Calculated properties

scandium zirconium antimonide (ScZrSb) (I4/mmm) was studied in r²SCAN, where its shear modulus equals 41.0 GPa, its Young's modulus equals 106 GPa, its Poisson ratio equals 0.29, its density equals 6.19 g/cm³, its hydrostatic bulk modulus equals 84.6 GPa and its universal anisotropy index equals 0.65.
Within r²SCAN, Zn2SnO4 (I41/amd) (at 9 GPa) (remark: without LO-TO splitting) is found to have a highest zone-center phonon of 714 cm-1. When Zn2SnO4 (inverse spinel, Fd-3m) at ambient pressure is measured, the highest zone-centre phonon is 667 cm⁻¹ (ceramic, 300 K, Raman spectroscopy).